Calculated properties

Compound, Space group, Theory, Result, expt.
potassium iodate (KIO3), #146, r2SCAN, refractive index for light polarized perpendicular to the c axis 1.845; refractive index for polarisation parallel to the c-axis 1.725, "KIO3 (P1): refractive index = 1.8329 (single crystal, at 589.3 nm, middle principal value); KIO3 (triclinic, P1): refractive index = 1.7 (single crystal, at 500 nm, least principal value)"
Au2BaGeSe2S2, #5, r2SCAN, "n for E ∥ (θ = 52° from z, φ = 0° from x) 2.467; refractive index for light polarized along the b axis 2.574; refractive index for polarisation parallel to the c-axis 2.779", -
chalcopyrite CaGeN2, -, r2SCAN, refractive index for light polarized perpendicular to the c axis 2.301; refractive index for polarisation parallel to the c-axis 2.230, -